First-principles data

When Zn(NH3)CO3 (Pna21) is calculated with r2SCAN+rVV10, the 1D u_rms(Zn) at 0 K is 0.052 angstrom, the 1D u_rms(C) at 0 K is 0.058 angstrom, the 1D u_rms(O) at 0 K is 0.070 angstrom, the 1D u_rms(N) at 0 K is 0.077 angstrom and the 1D u_rms(H) at 0 K is 0.155 angstrom.
When ZnSnAs2 (P-4m2) is calculated with HSEsol, the calculated minimum direct energy gap is 0.407 eV. As measured, ZnSnAs2 (chalcopyrite, I-42d) has a band gap of 0.73 eV (at Γ).
We ran PET-MAD-S 1.6+D3(BJ) (machine-learned potential) on zinc tungstate (ZnWO4) (P2/c) ((010)-plane biaxial strain: +2%) and found that its volume is 11.0 Å3/atom. When unstrained ZnWO4 (P2/c) is measured, the volume is 11.07 Å³/atom (293 K, diffraction).
We ran LDA on 2H-tantalum disulfide ((0001)-plane biaxial strain: -1.5%) and found that its density of electronic states g(E) within roughly 0.2 eV on either side of the Fermi level is 0.738 states/eV per atom, its energy relative to the unstrained structure is 7.467 meV atom⁻¹ and its average in-plane stress (tensile positive) is -4.465 GPa.
When NbAu5 (Cmmm) ((001)-plane biaxial strain: -1%) is calculated with HSE06, the density of electronic states g(E) within roughly 0.2 eV on either side of the Fermi level is 0.615 states/eV per atom, the energy relative to the unstrained structure is 1.094 meV atom⁻¹ and the average in-plane stress (tensile positive) is -0.668 GPa.
When K2SbAs (Amm2) is calculated with HSE06, the calculated band gap Eg is 0.00 eV.
When olivine-type calcium thiosilicate(100) (outermost layer Ca, subsurface 2 S, from the bulk band edges) is calculated with r2SCAN, the surface EA is 3.14 eV.
When RbBa4Sb3O (I4/mcm) is calculated with HSE06 with spin–orbit coupling, the 900 K thermoelectric power (TEP) without doping is -408 uV/K.
We ran r2SCAN on a complex of an oxygen interstitial and a magnesium atom occupying a silicon lattice site (O_i–Mg_Si) in beta-silicon nitride (remark: Mg_Si–O_i can rearrange into a lower defect) and found that its binding energy of the complex ((Mg_Si-O_i)′ from Mg_Si′ + O_i^×, energy cost of separating the pair) is 0.95 eV and its binding energy of the complex ((Mg_Si-O_i)′′ from Mg_Si′′ + O_i^×, energy cost of separating the pair) is 0.69 eV.
We ran r2SCAN with HSE06 band edges on a boron atom occupying a tin lattice site (B_Sn) in half-Heusler TaCoSn (at the defect's most favorable μ limit) (remark: further charges may be stable) and found that its energy of defect formation with the Fermi level at the gap centre is 3.52 eV.
We ran r2SCAN+U on MgCrO3 (P-1) and found that its electric field gradient Vzz at Mg is 0.78 ×10²¹ V/m², its (Vxx − Vyy)/Vzz at the Mg site is 0.45, its absolute value of the nuclear quadrupole coupling constant of magnesium is 3.77 MHz, its frequency of the uppermost Mg NQR line is 1.09 MHz, its electric field gradient Vzz at Cr is -6.83 ×10²¹ V/m² and its (Vxx − Vyy)/Vzz at the Cr site is 0.57.
We ran r2SCAN+rVV10 on CaMnBi2(001) (P4/nmm) (outermost layer Ca, subsurface Bi) and found that its E_vac − EF is 2.19 eV.
We ran r2SCAN and r2SCAN+rVV10 on MgHg2CdS4 (I-42m) and found that its largest linear electro-optic coefficient is 9.73 pm/V, its maximum electro-optic figure of merit n³r is 150 pm/V and its maximum electro-optic figure of merit n³r/ε (ε along the field) is 10.9 pm/V.
When Ni3Pd2Pt (P-1) is calculated with HSE06, the calculated band gap Eg is 0.00 eV.
We ran r2SCAN on CaFe4Sn6 (Fmm2) and found that its formation energy from the elements is 0.01 eV/atom.
When HgZnO2 (Pna21) is calculated with r2SCAN, the calculated density is 7.80 g/cm3.
We ran PET-MAD-S 1.6 (machine-learned potential) on SnCl2F (I4/mmm) and found that its formation energy from the elements is -1.55 eV/atom.
We ran r2SCAN on Na2Cu2(P2O7)F2 (C2/c) and found that its ∂Eg/∂p is 5.9 meV/GPa, its calculated band gap volume deformation potential is -0.34 eV, its calculated change in the smallest direct energy gap per unit volumetric strain is -0.36 eV, its d ln M/d ln V is -0.02 and its bulk modulus is 56.8 GPa.
We ran r2SCAN on the (011) face of dimolybdenum boride (Mo2B) (Fddd) and found that its E_vac − EF is 3.96 eV.
We ran r2SCAN with HSE06 band edges on Si vacancy in Ba3Si4P6 (P21/m) (site 2e at 0.83 0.25 0.3) and found that its E(1+/0) - E_VBM is 0.22 eV and its E_CBM - E(1+/0) is 0.86 eV.
We ran r2SCAN+U on MnVP2O7 (C2) and found that its 1D u_rms(Mn) at 0 K is 0.047 angstrom, its 1D u_rms(V) at 0 K is 0.041 angstrom, its 1D u_rms(P) at 0 K is 0.039 angstrom and its 1D u_rms(O) at 0 K is 0.059 angstrom.
We ran r2SCANh on BaNbO2N (P31) and found that its calculated min. direct gap is 3.05 eV, its calculated Eg^SOC is 2.82 eV, its calculated density is 6.49 g/cm3 and its formation energy with respect to competing phases is -48 meV atom⁻¹. Experimentally, BaNbO2N (Pm-3m) has an optical gap of 1.82 eV (powder, 298 K, absorption onset, UV-Vis reflectance).
We ran r2SCAN on CeNi2Sn2 (P4/nmm) and found that its Sn 5s electron count per atom (filled states) is 1.4, its occupied Sn 5s band center relative to the Fermi level is -7.77 eV, its Sn 5p electron count per atom (filled states) is 2.9 and its occupied Sn 5p band center relative to the Fermi level is -2.95 eV.
When electrons in CsAuSe3 (C2/c) is calculated with HSE06 with spin–orbit coupling, the maximum S²σ/τ at room temperature for abs(S) ≥ 100 μV/K is 2.7 ×10¹⁰ W/(m K² s) and the maximum S²σ/τ at 600 K for abs(S) ≥ 100 μV/K is 19 ×10¹⁰ W/(m K² s).